Computed values

PET-OMAD-S (machine-learned potential) run on Tl3InP2Bi2 [C2, #5] (remark: without LO-TO splitting) finished: highest zone-center phonon frequency = 290 cm⁻¹
PBEsol run on MgZnSn2As4 [Aem2, #39] finished: formation energy = -0.18 eV per atom
r2SCAN run on yttrium orthovanadate (YVO4) [P4/nbm, #125] finished: volume = 11.7 Å³ per atom [experiment: YVO4 (I41/amd): volume = 13.28 Å³/atom (diffraction)]
LDA run on ScGa [Cmcm, #63] finished: calculated band gap = 0.00 eV
r2SCAN run on MoCr2C [Cmcm, #63] finished: formation energy = 0.08 eV per atom
r2SCAN+rVV10 run on SnSbAsSe [R3m, #160] finished: mean Bader basin volume (Sn) = 34.0 Å³, mean Bader basin volume (Sb) = 35.9 Å³, mean Bader basin volume (As) = 34.0 Å³, mean Bader basin volume (Se) = 36.3 Å³
PET-OMat-S (machine-learned potential) run on BaSe3 [Cmcm] finished: shear modulus (Hill average) = 5.70 GPa, Young's modulus (Hill average) = 15.41 GPa, Poisson's ratio (Hill average) = 0.351
HSE06 run on Mo5Pt [Cmmm, #65], at the lattice parameters of V5Pt finished: density of states within about 0.2 eV of the Fermi level = 0.702 states/eV per atom
r2SCAN run on TiPS [P4/nmm, #129], at the lattice parameters of ZrPS finished: resistivity times mean free path, ρλ (along c) = 278.6 10⁻¹⁶ Ω m²
r2SCAN run on LuPdCuCd [F-43m, #216] finished: wavelength (dip in reflectance) = 430 nm, reflectance (dip in reflectance) = 27 %
r2SCAN run on strontium titanium oxide (SrTiO3) [P21/m, #11], evaluated at temperature T = 300 K finished: median free path (heat carriers) = 20 nm, median speed (heat carriers) = 3.1 km/s, median lifetime (heat carriers) = 6.6 ps
r2SCAN run on In6ReO12 [R-3, #148] finished: volume = 12.3 Å³ per atom
r2SCAN run on Fe2Ni5Rh [Pbam, #55] finished: site moments (Fe) = 3.21 μB, site moments (Rh) = 0.71 μB
r2SCAN run on Ge13C [Imm2, #44] finished: density of states within about 0.4 eV of the Fermi level = 0.056 states/eV per atom
PBEsol run on Cs2YbCl4 [I4/mmm, #139], (100) surface plane, 5.3 Å thick film finished: surface electron affinity = 1.34 eV
r2SCAN run on Zr5Cu4Al [P4/mmm] finished: resistivity times mean free path along worst axis = 22.8 ×10⁻¹⁶ Ω m², spin polarisation of current = -21 %
r2SCAN + SOC run on SrTe2F10 [C2/c, #15], electrons in the conduction band finished: highest power factor over relaxation time (300 K) = 7.5 ×10¹⁰ W/(m K² s), highest power factor over relaxation time (600 K) = 11 ×10¹⁰ W/(m K² s), highest power factor over relaxation time (900 K) = 12 ×10¹⁰ W/(m K² s)
BLYP run on Ir5Co [Amm2], spins parallel (remark: doubtful) finished: volume = 14.8 Å³ per atom
r2SCAN run on Y4AuC2S [P-6m2] finished: field gradient Vzz (C) = 0.49 ×10²¹ V/m², field gradient's asymmetry (C) = 0.00, field gradient Vzz (S) = 1.71 ×10²¹ V/m², field gradient's asymmetry (S) = 0.00, quadrupole coupling size (S) = 2.87 MHz, highest NQR line (S) = 1.43 MHz
r2SCAN run on LiBi2RuO6 [P21/c, #14] finished: net magnetic moment = 0.00 μB per atom
r2SCAN+rVV10 run on Cs2AcUS4 [P2/m, #10] finished: field gradient Vzz (Ac) = 18.2 ×10²¹ V/m², field gradient's asymmetry (Ac) = 0.35
r2SCAN run on Mg2Ni3Ge2 [Pmma, #51] finished: states at the Fermi level = 0.41 per eV per atom
r2SCAN+rVV10 with HSE06 band edges run on chalcopyrite CdSiSb2, P_Si center (remark: further charges may be stable) finished: zero phonon line (hole capture at charge -1) = 0.64 eV, relaxation energy (hole capture at charge -1) = 0.63 eV
r2SCAN+U run on iron(III) tantalate (FeTaO4) [Cmmm, #65] finished: largest spin moment within a sphere = 4.03 μB [experiment: FeTaO4 (P42/mnm): ordered moment = 2.96 μB (for Fe, 77 K)]